crystal	symmetry	theory	result	measured
magnesium arsenide	C2/m, monoclinic	PET-OMAD-S (machine-learned potential)	Voigt–Reuss–Hill shear modulus 24.48 GPa; Young's modulus E in the Hill approximation 63.80 GPa; highest zone-center phonon frequency of the computed cell 343.9 cm^-1; Poisson's ratio (Voigt–Reuss–Hill average) 0.303; speed of sound (longitudinal, polycrystalline) 4.959 km/s; speed of sound (shear waves, polycrystal) 2.635 km/s	-
rutile zinc fluoride	-	DFT-PBEsol	Voigt–Reuss–Hill shear modulus 35.26 GPa; Young's modulus E in the Hill approximation 95.74 GPa; c11 126.0 GPa; c12 99.07 GPa; c13 94.51 GPa	shear modulus = 39.4 GPa, C11 = 125.5 GPa, C12 = 91.8 GPa, C13 = 83 GPa
gallium antimonide	-	rev-vdW-DF2	Voigt–Reuss–Hill shear modulus 24.96 GPa; Young's modulus E in the Hill approximation 63.21 GPa; c11 70.84 GPa; c12 32.11 GPa; c44 29.59 GPa; Poisson's ratio (Voigt–Reuss–Hill average) 0.266	shear modulus = 35.4 GPa (zincblende, isotropic polycrystal average), Young's modulus = 76 GPa (cubic, 298 K), C11 = 88.39 GPa (single crystal, 298 K), C12 = 40.3 GPa (at 298 K, from ultrasonic wave velocities), C44 = 43.22 GPa (single crystal, 300 K), Poisson's ratio = 0.248 (isotropic average of measured elastic constants)
pyrite-type RhSe2	Pa-3	PET-OMAD-S (machine-learned potential)	Voigt–Reuss–Hill shear modulus 49.25 GPa; Young's modulus E in the Hill approximation 130.7 GPa; c11 202.4 GPa; c12 86.80 GPa; c44 44.25 GPa; Poisson's ratio (Voigt–Reuss–Hill average) 0.326	-